We ran DFT (r2SCAN) on hexagonal B2Ir3La (No. 191) and found that its average volume per atom is 13.9 Å³ per atom. As measured, B2Ir3La (P6/mmm) has a volume of 13.82 Å³/atom (diffraction).
When half-Heusler LuPtBi (F-43m) is calculated with DFT (PBE), the average volume per atom is 24.8 Å³ per atom.
We ran RPBE on 8H-CSi (starting from P63mc structure 2) and found that its average volume per atom is 10.7 Å³ per atom. In experiments on it, the volume is 10.34 Å³/atom (8-layer polytype, diffraction).
When tetragonal GeHg2Se4 (No. 82) is calculated with r2SCAN+rVV10, the average volume per atom is 26.4 Å³ per atom. In experiments on it, the volume is 25.87 Å³/atom (150 K, diffraction).
When monoclinic Ca2FGe2 (No. 12) is calculated with DFT (r2SCAN), the average volume per atom is 21.1 Å³ per atom.
When tetragonal C4Ge (No. 88) is calculated with DFT (r2SCAN), the average volume per atom is 7.8 Å³ per atom.
We ran DFT (r2SCAN) on orthorhombic CsCuSe3Zr (No. 63) and found that its average volume per atom is 27.1 Å³ per atom. Measurements on CsCuSe3Zr (Cmcm) find a volume of 26.32 Å³/atom (153 K, diffraction).
We ran DFT (PBE) on orthorhombic CMn2SiSm (No. 63) and found that its average volume per atom is 14.2 Å³ per atom.
When rock-salt ScSe (Fm-3m) is calculated with DFT (PBEsol), the average volume per atom is 19.6 Å³ per atom. Experimentally, it has a volume of 20.09 Å³/atom (diffraction).
We ran DFT (r2SCAN) on trigonal CuPSe3 (No. 162) and found that its average volume per atom is 21.4 Å³ per atom.
We ran r2SCAN+U on tetragonal GaMnO5Sr2 (No. 123) and found that its average volume per atom is 12.7 Å³ per atom. Measurements on GaMnO5Sr2 (Ima2) find a volume of 13.46 Å³/atom (diffraction).
We ran DFT (PBEsol) on ThCr2Si2-type As2BaNi2 and found that its average volume per atom is 19.4 Å³ per atom.
When rhombohedral F6RuTi (No. 148) is calculated with DFT (r2SCAN), the average volume per atom is 13.1 Å³ per atom.
When trigonal Cr2KO8Sc (No. 147) is calculated with DFT (r2SCAN), the average volume per atom is 16.1 Å³ per atom.
We ran DFT (PBE) on cubic Ca2LiSr (No. 216) and found that its average volume per atom is 40.9 Å³ per atom.
We ran DFT (r2SCAN) on cubic InLiPtTi (No. 216) and found that its average volume per atom is 15.8 Å³ per atom.
We ran DFT (r2SCAN) on monoclinic ClMgO2Sb (No. 14) (spin polarization neglected) and found that its average volume per atom is 17.1 Å³ per atom.
When rhombohedral InO3Ta (No. 148) is calculated with r2SCAN+rVV10, the average volume per atom is 16.9 Å³ per atom.
When tetragonal GeTaV (No. 129) is calculated with DFT (r2SCAN), the average volume per atom is 15.2 Å³ per atom.
We ran DFT (r2SCAN) on orthorhombic AgLuS2 (No. 62) and found that its average volume per atom is 21.7 Å³ per atom.
We ran DFT (r2SCAN) on galena (PbS) (No. 225) and found that its average volume per atom is 26.6 Å³ per atom. In experiments on it, the volume is 25.86 Å³/atom (120 K, diffraction).
We ran DFT (PBEsol) on tetragonal InKTe2 (No. 140) and found that its average volume per atom is 33.3 Å³ per atom. Experimentally, InKTe2 (I4/mcm) has a volume of 33.53 Å³/atom (diffraction).
We ran DFT (r2SCAN) on Sc5Pt9Si7 (P-6) and found that its average volume per atom is 15.9 Å³ per atom.
When Li4SeBr2 (Amm2) is calculated with r2SCAN+D4, the average volume per atom is 21.4 Å³ per atom.
When tetragonal AsCdHSr (No. 129) is calculated with DFT (r2SCAN), the average volume per atom is 20.9 Å³ per atom.
When rhombohedral BeLaLiSi (No. 160) is calculated with DFT (r2SCAN), the average volume per atom is 18.9 Å³ per atom.
We ran DFT (PBEsol) on La6MgGe (Fm-3m) and found that its average volume per atom is 29.5 Å³ per atom.
When trigonal CuGaI2 (No. 164) is calculated with HSE06+D3, the average volume per atom is 31.3 Å³ per atom.
When silver subfluoride (Ag2F) (P-3m1) is calculated with r2SCAN+rVV10, the average volume per atom is 14.5 Å³ per atom. When it is measured, the volume is 14.56 Å³/atom (diffraction).
When MgO ((110) biaxial strain, ε = +2%) is calculated with PBE+D3 (remark: doubtful), the average volume per atom is 9.6 Å³ per atom. In experiments on unstrained MgO (Fm-3m), the volume is 9.31 Å³/atom (296 K, diffraction).
We ran DFT (r2SCAN) on zinc-blende BeSe (F-43m) (at 4 GPa) and found that its average volume per atom is 16.5 Å³ per atom.
When tetragonal I4MnO2Sc2 (No. 115) is calculated with r2SCAN+rVV10, the average volume per atom is 25.4 Å³ per atom.